{"formula": "HfZrV2Se8", "sg": "No. 10", "case": "P = 1 GPa", "xc": "PBEsol+DMFT", "γ [mJ/(mol K²)]": 57.92}
{"formula": "Zr2Ni4GaSb", "sg": "No. 164", "xc": "r2SCAN", "formation energy relative to the convex hull [meV atom⁻¹]": 24, "atomization energy per atom [eV per atom]": 5.02, "total DOS at the Fermi energy [per eV per atom]": 0.55, "Sommerfeld parameter γ from the bare DOS at EF [mJ/(mol K²)]": 10.32, "calculated density [g cm⁻³]": 8.35, "formation energy with SOC [eV per atom]": -0.596}
{"formula": "Pt2AuSn4", "sg": "No. 166", "xc": "r2SCAN", "formation energy relative to the convex hull [meV atom⁻¹]": 0.0, "atomization energy per atom [eV per atom]": 4.39, "total DOS at the Fermi energy [per eV per atom]": 0.31, "Sommerfeld parameter γ from the bare DOS at EF [mJ/(mol K²)]": 5.04, "calculated density [g cm⁻³]": 11.42, "formation energy with SOC [eV per atom]": -0.397}
{"formula": "MgMoN2", "sg": "No. 194", "case": "P = 6 GPa", "xc": "PET-OMAD-S (machine-learned potential)", "frequency of the lowest Γ-point optical mode (negative values denote imaginary frequencies) [cm⁻¹]": 129.8, "average linear thermal expansion coefficient at 300 K [ppm/°C]": 4.914, "α⊥c(300 K) [ppm/°C]": 4.198, "linear thermal expansion coefficient parallel to the c axis at 300 K [ppm/°C]": 6.346, "Grüneisen γ(300 K)": 1.424, "Cp (300 K) [J/(mol K)]": 65.84}
{"formula": "ScRu3C", "sg": "No. 221", "xc": "PBEsol+DMFT", "γ [mJ/(mol K²)]": 7.280}
{"formula": "LaZn2Ga2", "sg": "No. 129", "xc": "r2SCAN", "formation energy relative to the convex hull [meV atom⁻¹]": 17, "atomization energy per atom [eV per atom]": 3.08, "total DOS at the Fermi energy [per eV per atom]": 0.29, "Sommerfeld parameter γ from the bare DOS at EF [mJ/(mol K²)]": 3.35, "calculated density [g cm⁻³]": 6.97}
{"formula": "PtAl with Co on 1 of 12 Pt sites", "xc": "r2SCAN", "relative volume change upon formation from the pure elements [%]": -6.59, "formation enthalpy [eV/atom]": -1.05, "energy above competing phases [eV/atom]": 0.018}
{"formula": "YCuGa", "sg": "P63/mmc", "xc": "r2SCAN", "formation energy relative to the convex hull [meV atom⁻¹]": 21, "atomization energy per atom [eV per atom]": 4.18, "total DOS at the Fermi energy [per eV per atom]": 0.52, "Sommerfeld parameter γ from the bare DOS at EF [mJ/(mol K²)]": 3.66, "calculated density [g cm⁻³]": 6.43}
{"formula": "Ca28Al11", "sg": "No. 44", "xc": "r2SCAN", "formation energy relative to the convex hull [meV atom⁻¹]": 9, "atomization energy per atom [eV per atom]": 2.69, "total DOS at the Fermi energy [per eV per atom]": 0.20, "Sommerfeld parameter γ from the bare DOS at EF [mJ/(mol K²)]": 18.3, "calculated density [g cm⁻³]": 1.86}
{"formula": "Nb2RhSe6", "sg": "C2/m", "xc": "r2SCAN+rVV10", "formation energy relative to the convex hull [meV atom⁻¹]": 75, "atomization energy per atom [eV per atom]": 4.74, "total DOS at the Fermi energy [per eV per atom]": 0.30, "Sommerfeld parameter γ from the bare DOS at EF [mJ/(mol K²)]": 6.39, "calculated density [g cm⁻³]": 6.43}
{"formula": "TiNi14Si", "sg": "No. 123", "xc": "r2SCAN", "formation energy relative to the convex hull [meV atom⁻¹]": 49, "atomization energy per atom [eV per atom]": 4.83, "total DOS at the Fermi energy [per eV per atom]": 1.23, "Sommerfeld parameter γ from the bare DOS at EF [mJ/(mol K²)]": 46.4, "calculated density [g cm⁻³]": 8.68}
{"formula": "ScInNb2O8", "sg": "No. 3", "xc": "PET-OMAD-S (machine-learned potential)", "average linear thermal expansion coefficient at 300 K [ppm/°C]": 4.205, "Grüneisen γ(300 K)": 0.772, "Cp (300 K) [J/(mol K)]": 229.9, "entropy at 298.15 K [J/(mol K)]": 222.4}
{"formula": "Sc2Pd4Al3", "sg": "No. 64", "xc": "r2SCAN", "formation energy relative to the convex hull [meV atom⁻¹]": 35, "atomization energy per atom [eV per atom]": 4.81, "total DOS at the Fermi energy [per eV per atom]": 0.50, "Sommerfeld parameter γ from the bare DOS at EF [mJ/(mol K²)]": 10.62, "calculated density [g cm⁻³]": 6.65}
{"formula": "SrCuAu4Ga2", "sg": "R-3m", "xc": "r2SCAN", "formation energy relative to the convex hull [meV atom⁻¹]": 94, "atomization energy per atom [eV per atom]": 3.49, "total DOS at the Fermi energy [per eV per atom]": 0.34, "Sommerfeld parameter γ from the bare DOS at EF [mJ/(mol K²)]": 6.40, "calculated density [g cm⁻³]": 11.44, "formation energy with SOC [eV per atom]": -0.363}
{"formula": "ilmenite-type magnesium titanate (MgTiO3)", "xc": "PET-OMAD-S (machine-learned potential)", "average linear thermal expansion coefficient at 300 K [ppm/°C]": 8.655, "Grüneisen γ(300 K)": 1.426, "Cp (300 K) [J/(mol K)]": 93.65, "entropy at 298.15 K [J/(mol K)]": 76.45, "measured": "linear thermal expansion coefficient 9.2 10⁻⁶/K (313 to 673 K, commercial dielectric ceramic grade), heat capacity 93.05 J/(mol K) (298.15 K, evaluated compilation), standard entropy 74.6 J/(mol K) (geikelite, 298.15 K)"}
{"formula": "CoNi2", "case": "film, in (001) orientation,, slab thickness ca. 12 Å, Miller indices {111} in the underlying cubic lattice, Pt substitution at the outermost Ni positions", "xc": "PBEsol+DMFT", "γ [mJ/(mol K²)]": 61.14}
{"formula": "Ti5O", "sg": "No. 15", "xc": "r2SCAN, harmonic, at constant volume", "harmonic heat capacity CV at 298 K (r2SCAN) [J/(mol K)]": 129.0}
{"formula": "Ti6CN2", "sg": "No. 136", "case": "(001) slab, t_film = 4.6 Å", "xc": "PBEsol+DMFT", "γ [mJ/(mol K²)]": 29.988}
{"formula": "Y3RuRh", "sg": "No. 14", "xc": "r2SCAN", "formation energy relative to the convex hull [meV atom⁻¹]": 63, "atomization energy per atom [eV per atom]": 5.31, "total DOS at the Fermi energy [per eV per atom]": 0.62, "Sommerfeld parameter γ from the bare DOS at EF [mJ/(mol K²)]": 7.35, "calculated density [g cm⁻³]": 6.74}
{"formula": "C6H14N4", "sg": "No. 15", "xc": "r2SCAN+rVV10", "vibrational entropy S_vib at T = 50 K [J/(mol K)]": 31, "vibrational entropy S_vib at T = 100 K [J/(mol K)]": 84, "vibrational entropy S_vib at T = 200 K [J/(mol K)]": 173, "vibrational entropy S_vib at T = 298 K [J/(mol K)]": 245, "vibrational entropy S_vib at T = 600 K [J/(mol K)]": 430, "vibrational entropy S_vib at T = 1000 K [J/(mol K)]": 626}
{"formula": "Ho5Bi3", "sg": "No. 62", "xc": "r2SCAN+rVV10", "formation energy relative to the convex hull [meV atom⁻¹]": 0.0, "total DOS at the Fermi energy [per eV per atom]": 0.66, "Sommerfeld parameter γ from the bare DOS at EF [mJ/(mol K²)]": 12.40, "calculated density [g cm⁻³]": 10.63, "total magnetic moment without the 4f contribution [μB per formula unit]": 0.19, "formation energy with SOC [eV per atom]": -0.825}
{"formula": "amorphous Zn80Ga20 oxide", "xc": "r2SCAN+rVV10", "remark": "a learned potential made the glass", "vibrational entropy at 300 K [k_B per atom]": 2.77, "zero point energy EZP [meV atom⁻¹]": 60.5}
{"formula": "BiCoTeO6", "sg": "No. 163", "xc": "a learned potential, harmonic, on a structure that the potential relaxed and DFT didn't", "upper-to-lower edge frequency ratio of the lowest phonon band gap (machine-learning potential, 1 if no gap)": 1.02, "MLIP zero-point energy E_ZPE [meV atom⁻¹]": 73.2, "vibrational entropy at 298 K from a machine-learning potential [J/(mol K)]": 165.6}
{"formula": "TiMoSe4", "sg": "Cmm2", "xc": "PBEsol+DMFT", "γ [mJ/(mol K²)]": 11.358}